First-principles data

## Ca2C3 (calcium carbide) in C2/m
DFT (PBEsol) results
V/N: 14 Å^3/atom

## Be2SSe in P-4m2, at 2 GPa
HSE12s results
V/N: 15 Å^3/atom

## intermetallic TiCoCuNi in F-43m
revTPSS results
V/N: 12 Å^3/atom

## CdNpF6 (cadmium neptunium fluoride) in R-3
r2SCAN meta-GGA results
V/N: 18 Å^3/atom

## Hf7Co6Cu2Sb8 (hafnium cobalt copper antimonide) in Imm2
r2SCAN meta-GGA results
V/N: 19 Å^3/atom

## Ca4CoHf6Ti5O27F in P1
r2SCAN+rVV10 results
V/N: 12 Å^3/atom

## orthorhombic silicon phosphide in Cmc2_1
r2SCAN+rVV10 results
V/N: 21 Å^3/atom
experimental value: volume = 20.64 Å³/atom (293 K, diffraction)

## Cs2KMgInSn3 in P2_12_12_1
r2SCAN meta-GGA results
V/N: 46 Å^3/atom

## InFeBr6 in P-1
r2SCAN meta-GGA results
V/N: 28 Å^3/atom

## Cu6PbWTe8 (copper lead tungsten telluride) in F-43m
PET-OMAD-S (machine-learned potential) results
V/N: 27 Å^3/atom

## Cs2P2SO5 in Imm2, +2% biaxial strain parallel to (001)
PET-OMat-S (machine-learned potential) results
V/N: 26 Å^3/atom

## Sc2Zr2O7 (scandium zirconium oxide) in C2/m
r2SCAN meta-GGA results
V/N: 15 Å^3/atom

## C12H12CuN2O7S in P-1
r2SCAN+rVV10 results
V/N: 9 Å^3/atom

## Ti3MoZn in Cmcm
r2SCAN meta-GGA results
V/N: 16 Å^3/atom

## NiRhP in P4/nmm
r2SCAN meta-GGA results
V/N: 12 Å^3/atom

## C9H8N2 in Pc
r2SCAN+rVV10 results
V/N: 10 Å^3/atom

## Ce2Pd9Sb3 (cerium palladium antimonide) in Cmcm
r2SCAN meta-GGA results
V/N: 19 Å^3/atom
experimental value: volume = 18.48 Å³/atom (diffraction)

## thallium manganese chloride in Pnma
r2SCAN+U results
V/N: 25 Å^3/atom

## intermetallic Fe3Ga in I4/mmm
r2SCAN meta-GGA results
V/N: 12 Å^3/atom
experimental value: Fe3Ga (Pm-3m): volume = 12.67 Å³/atom (diffraction)

## MoWS6 in P4cc
HSE06+D3 results
V/N: 24 Å^3/atom

## Sc3TiN2 (scandium titanium nitride) in P6_3/mmc, under 6 GPa
DFT (PBEsol) results
V/N: 14 Å^3/atom

## hafnium carbide in P6_3/mmc
r2SCAN+rVV10 results
V/N: 12 Å^3/atom

## InAl4P2As3 in I-4m2
r2SCAN meta-GGA results
V/N: 23 Å^3/atom

## Ni8PdPt3Ir4O32 in Pmm2
r2SCAN meta-GGA results
V/N: 10 Å^3/atom

## CuPt-type PtAg
DFT (PBEsol) results
V/N: 16 Å^3/atom

## intermetallic Ti4Nb4Ir in I4/mmm
r2SCAN meta-GGA results
V/N: 17 Å^3/atom

## TaNbMo2C2N2 in Pmm2
r2SCAN meta-GGA results
V/N: 11 Å^3/atom

## Pb3CdSe4 (lead cadmium selenide) in P4/mmm, +2% biaxial strain parallel to (100)
GFN1-xTB (tight binding) results
V/N: 26 Å^3/atom

## hafnium carbodiimide in P4_2/mnm
r2SCAN meta-GGA results
V/N: 17 Å^3/atom

## VNbO4 in I-4m2
DFT (PBEsol) results
V/N: 12 Å^3/atom

## Rb2MgH4 in I4/mmm
r2SCAN meta-GGA results
V/N: 17 Å^3/atom

## MnAlCr4S8 in F-43m
r2SCAN meta-GGA results
V/N: 18 Å^3/atom